Calculations on monoclinic Y5SbTe5 (C2/m, #12) with r2SCAN+rVV10 yield a calculated band gap with spin-orbit coupling of 0.00 eV.
Calculations on Sc2OCl3 (C2/m) with r2SCAN+SOC yield a valence spin splitting of 0.00 meV, a valence spin splitting coefficient α of 0.00 eV Å, a conduction spin splitting of 0.00 meV and a conduction spin splitting coefficient α of 0.00 eV Å.
With r²SCAN, we obtain for cubic NiLiH3 (Pm-3m, #221) (remark: metallic, and in good metals electrons carry most of the heat) an electronic thermal conductivity by Wiedemann Franz at 300 K of 210 W/(m K), a bulk over shear modulus of 1.51, a longitudinal sound speed of 7.33 km/s, a transverse sound speed of 4.35 km/s, a mean sound speed of 4.81 km/s, a Debye temperature of 762 K and a minimum lattice thermal conductivity of 2.5 W/(m K).
Calculations on rhombohedral Y8CN3 (R-3m, #166) with r2SCAN+rVV10 yield a volume of 21.4 Å³/atom.
Calculations on Li3Mn(PO4)2 (C2/c) with r2SCAN+U shifted to the HSE06 gap yield a refractive index at long wavelengths of 1.72, an electronic permittivity of 2.96, a refractive index at 589 nm of 1.75, a birefringence at long wavelengths of 0.100, a birefringence at 589 nm of 0.116 and a Abbe number of 35.
Calculations on orthorhombic V4AcGd3O16 (C222, #21) with r²SCAN yield a nearest neighbours (V–O) of 1.70 Å, a nearest neighbours (Gd–O) of 2.32 Å and a nearest neighbours (Ac–O) of 2.51 Å.
With r2SCAN+U, we obtain for K5Ce2(SO4)6·H2O (Cc) a states at the Fermi level of 0.27 per eV per atom.
With r²SCAN, we obtain for tetragonal Zn3AgBa2Ge4 (P-4m2, #115) a permittivity at 633 nm (ε1) of 5.4 and a permittivity at 633 nm (ε2) of 15.
With r²SCAN, we obtain for tetragonal Ta2SrNa2O7 (I4/mmm, #139) an energy above hull of 16 meV/atom, a cohesive energy of 6.27 eV/atom, a density of 6.31 g/cm³ and a formation energy with spin-orbit coupling of -2.952 eV/atom.
Calculations on electrons in CaZrN2 (R-3m) with HSE06+SOC yield a Seebeck coefficient at 600 K (doping 1e+18 per cm³) of -563 μV/K, a Seebeck coefficient at 600 K (doping 1e+19 per cm³) of -366 μV/K, a Seebeck coefficient at 600 K (doping 1e+20 per cm³) of -180 μV/K and a Seebeck coefficient at 600 K (doping 1e+21 per cm³) of -54 μV/K.
With r²SCAN, we obtain for orthorhombic Pt4ZrScSi2 (Amm2, #38) a mean Bader charge (Sc) of 1.70 e, a mean Bader charge (Zr) of 1.84 e, a mean Bader charge (Pt) of -1.28 e and a mean Bader charge (Si) of 0.79 e.
With rVV10, we obtain for C6H11NS5 (P1) (remark: doubtful) a hole mass (harmonic mean over directions) of 3.293 m_e.
Calculations on cubic SnAuCd (F-43m, #216) with revTPSS yield a volume of 23.0 Å³/atom.
Calculations on hexagonal Zn3AuPtNiZr3 (P-6, #174) with r²SCAN yield a resistivity times mean free path along worst axis of 33.3 ×10⁻¹⁶ Ω m².
With r²SCAN, we obtain for tetragonal gallium arsenate (I4_1md, #109) a formation energy of -1.60 eV/atom. Experiment gives GaAsO4 (P3121) a formation enthalpy of -240.6 kcal/mol (298 K).
With r²SCAN, we obtain for rhombohedral AuPt2Rh (R-3m, #166) a formation energy of 0.03 eV/atom.
Calculations on trigonal PbSrSO6 (P312, #149) with SevenNet-l3i5+D3(BJ) (machine-learned potential) yield a lowest optical phonon at the zone centre (negative if imaginary) of 57.36 cm⁻¹.
Calculations on Sn on the Ge site in orthorhombic copper germanium selenide (1 of 5 replaced) with r²SCAN yield a lattice constant a of 4.002 Å, a lattice constant b of 11.80 Å, a lattice constant c of 5.564 Å, a mean distance from the doped site to its 4 nearest neighbours of 2.597 Å and a change in volume per atom of 1.538 %.
With r2SCAN with HSE06 band edges, we obtain for F on S's site in KNaS (Pnma) a unpaired electrons (charge +1) of 0.00 and a unpaired electrons (charge 0) of 1.
Calculations on orthorhombic NiTeSe (Pmn2_1, #31) with r2SCAN+D4 yield a density of 7.09 g/cm³, an energy above competing phases of 49 meV/atom and a states at Fermi level of 0.10 per eV per atom. Experimentally, NiTeSe (kitkaite, P-3m1) has a density of 7.22 g/cm³ (natural mineral).
With HSE, we obtain for C10H11CoNO8 (P21) a calculated band gap of 3.47 eV.
With r2SCAN+U shifted to the HSE06 gap, we obtain for monoclinic NbMnCd2O6 (C2/m, #12) a refractive index at long wavelengths of 2.25, an electronic permittivity of 5.08, a refractive index at 589 nm of 2.34, a birefringence at long wavelengths of 0.139, a birefringence at 589 nm of 0.161 and a Abbe number of 18.
Calculations on the (10-10) surface of Nb3O (R-3c) with r²SCAN yield a surface energy of 2.11 J/m2.
Calculations on Sb on the Te site (8-fold site) in tetragonal PbTl4Te3 (I4/mcm, #140) (1 of 12 replaced) with r²SCAN yield a calculated widest gap near the Fermi level of 0.279 eV and a calculated gap between filled and empty levels of 0.000 eV. Measurements on undoped PbTl4Te3 (tetragonal, I4/mcm) find a band gap of 0.19 eV (single crystal, ellipsometry / UV-vis diffuse reflectance).
With HSE06, of the electrons alone, at long wavelengths, we obtain for triclinic HfAl10Tl8Cs2Ge9O40 (P1, #1) a birefringence of 0.012 and a refractive index of 1.727.
Calculations on orthorhombic Cd4Te3Se (Pmm2, #25) with r2SCAN+rVV10 yield a bulk modulus of 45 GPa.
With r²SCAN, we obtain for tetragonal Cu2La2O2SeS (P4mm, #99) an energy above hull of 1 meV/atom, a cohesive energy of 5.60 eV/atom and a density of 6.49 g/cm³.
With r2SCAN+rVV10, we obtain for P-3m1 Ta2C(10-10) on P21/c Ba2TiO4(010) (remark: this method failed a lab check: work of separation) a work of separation of 1.68 J/m².
Calculations on orthorhombic Rb3Al2P3O12 (Cmc2_1, #36) with r2SCAN shifted to the HSE06 gap yield an onset of direct absorption at 1 per μm of 7.30 eV, a calculated onset above band gap of 1.03 eV, an onset of direct absorption at 10 per μm of 8.83 eV, a direct absorption at 589 nm of 0.00 per μm and an efficiency of an ideal solar cell 0.5 μm thick by direct absorption of 0.0 %.
Calculations on Zr3Fe2Co (Cmmm) with r²SCAN yield a unscreened plasma energy of free electrons of 5.02 eV, a least unscreened plasma energy over polarisations of 4.73 eV, a lowest plasmon of 16.53 eV, a sunlight absorbed by an opaque piece of 45 %, a daylight through a 10 nm film of 21 % and a width of hyperbolic range of 0.00 eV.
Calculations on a dilute Mo solute in hexagonal SnCu3 (P6_3/mmc, #194) with r²SCAN (remark: it replaces Cu) yield a heat of solution at saturation of 1.41 eV and a change of volume of 5.8 Å³ per solute atom.
With r²SCAN, we obtain for rhombohedral scandium trialuminide (R-3m, #166) a phonon energy below which half of the resistivity at 77 K lies of 21 meV.